RbV5S8 (Cm) by r²SCAN => calculated Eg 0.22 eV
Rb4Np3PuO12 (Fmmm, No. 69) by r²SCAN => calculated Eg 0.77 eV
CaMg2P2 (P-3m1, No. 164), start: r²SCAN by GW (G0W0@r2SCAN) => calculated Eg 2.62 eV
CGa4Cl6O (R3m), at 1 GPa by evGW0@PBEsol => calculated Eg 4.69 eV
SrZnO2 (Pnma, No. 62), P = 8 GPa by TASK => calculated Eg 3.88 eV [measured: SrZnO2 (Pnma): band gap = 3.95 eV (nanostructure, optical absorption edge)]
Na2Mn2Cl7 (C2/m, No. 12) by r2SCAN+U+rVV10 => calculated Eg 0.79 eV
AuV2O6 (Ibam, No. 72) by r2SCAN+U => calculated Eg 0.60 eV
SrPtIn (P213), (001) surface, 14.0 Å film by HSE06 => calculated Eg 0.00 eV
BaCaZnSe3 (Cmcm, No. 63) by MVS => calculated Eg 2.56 eV
chalcopyrite MgSnP2 by HSE06 => calculated Eg 2.11 eV
BaRhO6I (P312, No. 149), shear strain of +2.25% between the [11-20] and [0001] directions by HISS+SOC => calculated Eg 4.30 eV
Li2Ga2STe3 (C2) by r²SCAN => calculated Eg 2.25 eV
Sr2Ni4BiSb3 (P-4m2, No. 115) by HSE06 => calculated Eg 0.00 eV
CsRb(NH2)2 (Pm, No. 6) by r2SCAN+rVV10 => calculated Eg 2.53 eV
Li6CeU2N6 (P-3, No. 147) by HSE06 => calculated Eg 0.44 eV
LiAgPbSnS2Se2 (P1, No. 1) by HSE06 => calculated Eg 2.08 eV